Calculated properties

Q: What does r2SCAN+U give for O10 V9 [P1̄]?
A: The E_form is -2.23 eV per atom.

Q: What does RPBE give for B4 Ta1 Zn1 [Pmmm]?
A: The density of electronic states g(E) within roughly 0.4 eV on either side of the Fermi level is 0.175 states/eV per atom.

Task: estimate the r2SCAN+D4 result for I2 Te2 Zn3 [P4̄m2].
Answer: electron effective mass m* 0.20 mₑ

Q: What does LDA give for a Co1 Ni1 Si4(101̄0) slab [R3̄m] (t_film = 5.4 Å)?
A: The WF is 4.94 eV.

Task: estimate the r²SCAN result for MnBe5 [F-43m].
Answer: E_form -0.07 eV per atom

Q: What does r²SCAN give for CaC2-type strontium carbide (-1% [110] uniaxial strain)?
A: The volume is 19.0 A^3/atom.
Measurements on unstrained SrC2 (I4/mmm) find a volume of 19.09 Å³/atom (diffraction).

Task: estimate the optB88-vdW result for Nb2CN [P3m1].
Answer: density of electronic states g(E) within roughly 0.2 eV on either side of the Fermi level 0.724 states/eV per atom and mean Fermi speed 3.433 10⁵ m/s

Q: What does r2SCAN+rVV10 give for As1 Cl3 Sr3 [Pm3̄m]?
A: The density ρ is 3.33 g/cc, the energy relative to the most stable decomposition products is 12 meV per atom and the E_coh per atom is 4.22 eV per atom.

Task: estimate the GGA-PBEsol result for CdZn2S3 [I-4m2].
Answer: computed Eg (direct) 1.562 eV

Task: estimate the r2SCAN+rVV10 result for gallium(III) selenide (Ga₂Se₃) [I4̄m2].
Answer: density ρ 4.88 g/cc and E_coh per atom 3.40 eV per atom
When Ga2Se3 (phase not stated) is measured, the cohesive energy is 3.37 eV per atom (heats of formation).

Task: estimate the PET-OMat-S+D3(BJ) (machine-learned potential) result for a two-dimensional structure of S4 Sn1 Zr1 [P2/m] (3 ML).
Answer: cleavage energy Ecl 0.38 J m-2

Task: estimate the r2SCAN+rVV10 result for Rb1 Te1 Tl1 [Pnma].
Answer: shear modulus G 5 GPa and elastic modulus 14 GPa

Q: What does r2SCAN+rVV10 give for Cs2AgAuF6 [P4/mmm]?
A: The density ρ is 6.46 g/cc, the E_coh per atom is 3.40 eV per atom and the Fermi-level density of states is 0.183 per eV per atom.

Task: estimate the r²SCAN result for Ir1 Si2 Tc1 [Fm3̄m].
Answer: magnetic moment per atom 0.00 μB/atom

Task: estimate the HSE result for Al1 Na3 P2 [Ibam].
Answer: E_form -0.60 eV per atom

Q: What does r²SCAN give for Br1 Li1 O1 Pb1 [P4/nmm]?
A: The computed E_gap is 2.35 eV.

Q: What does r2SCAN+rVV10 give for Na2SrSnSe4 [Fmm2]?
A: The density ρ is 4.54 g/cc, the energy relative to the most stable decomposition products is 25 meV per atom and the E_coh per atom is 3.59 eV per atom.

Q: What does r2SCAN+U, harmonic give for orthorhombic perovskite calcium titanate?
A: The lowest ω_opt(Γ) (r2SCAN+U, < 0 if imaginary) is 94 cm⁻¹, the r2SCAN+U maximum zone-center phonon frequency without the nonanalytic correction is 811 cm⁻¹, the lowest phonon frequency at cell-doubling wave vectors (r2SCAN+U, negative if imaginary) is 87 cm⁻¹, the largest imaginary phonon frequency (r2SCAN+U, reported as negative, 0 if none) is 0 cm⁻¹, the maximum phonon frequency ω_max calculated with r²SCAN+U is 811 cm⁻¹ and the average vibrational frequency from r2SCAN with a Hubbard U correction is 348 cm⁻¹.

Task: estimate the r²SCAN result for Cs2Cd(SeO3)2 [R-3m].
Answer: computed Kane energy EP of the lowest direct interband transition 0.00 eV

Q: What does r²SCAN give for SrPbO3 [R3c]?
A: The E_form is -1.91 eV per atom.
Experiment gives SrPbO3 (Pnma) a formation enthalpy of -949.4 kJ/mol (powder, 298.15 K, isoperibol solution calorimetry in 6M HCl).

Task: estimate the HSE result for Ba1 Lu1 O4 Sc1 [Cmcm].
Answer: computed direct band gap 5.17 eV

Q: What does r²SCAN give for Al1 Co2 U2 [P4/mbm]?
A: The computed E_gap is 0.00 eV.

Q: What does GGA-PBEsol give for Ru1 Ta1 Ti1 W1 [F4̄3m]?
A: The θD from elastic constants is 332.1 K.

Task: estimate the r²SCAN result for Cs1 O8 Sb1 V2 [P2₁/c].
Answer: magnetic moment per atom 0.00 μB/atom

Task: estimate the LDA result for Cd1 Cl6 Cs2 Hg1 [Fm3̄m] (remark: doubtful).
Answer: mh* (harmonic average over directions) 0.468 mₑ

Task: estimate the r²SCAN result for Se4 Zr3 [P6₃/m].
Answer: E_form -1.56 eV per atom

Task: estimate the HSE result for Ba1 F1 P1 Zn1 [P4/nmm].
Answer: computed direct band gap 1.23 eV

Task: estimate the GGA-PBE result for a Ba1 Pd1(110) slab [Pm3̄m].
Answer: surface formation energy 0.43 J m-2

Q: What does GGA-PBEsol give for Ca1 P1 Pt1 [I4₁md] (wavelength: 800, thickness: 10)?
A: The smallest principal plasma frequency ħω_p is 3.72 eV, the middle principal plasma frequency normalised by the highest is 1, the reflectance at 800 nm is 47 %, the localized surface plasmon resonance quality factor −ε1/ε2 at 800 nm is 0.00, the lightness L* is 74 and the a* (CIE 1976 L*a*b*) is 0.00.

Q: What does r2SCAN+U give for Ca1 Mn2 O6 Y1 [Pmc2₁]?
A: The volume is 10.8 A^3/atom.

Task: estimate the r²SCAN result for Cu3Au-type TiPt₃.
Answer: E_form -0.92 eV per atom

Q: What does r²SCAN give for Na1 Ni2 O6 Pr1 [R32]?
A: The density ρ is 6.11 g/cc and the energy relative to the most stable decomposition products is 155 meV per atom.